First-principles data

| crystal | space group | system | experiment | method | remark | calculated band gap [eV] |
|---|---|---|---|---|---|---|
| Dy1 O6 Rh1 Sr3 | R-3c | - | - | HSE06 | 4f levels left out | 4.08 |
| Al2 Se4 Te1 | I4/m | (001)-plane biaxial strain: -1% | - | DD-r2SCANH | - | 2.33 |
| Ag1 O3 S1 | P2₁/c | - | - | HSE06 | - | 4.82 |
| CdCl2-type NiI2 | R-3m | - | band gap = 1.4 eV (300 K, photocurrent spectroscopy) | GW (G₀W₀@r2SCAN) | - | 2.16 |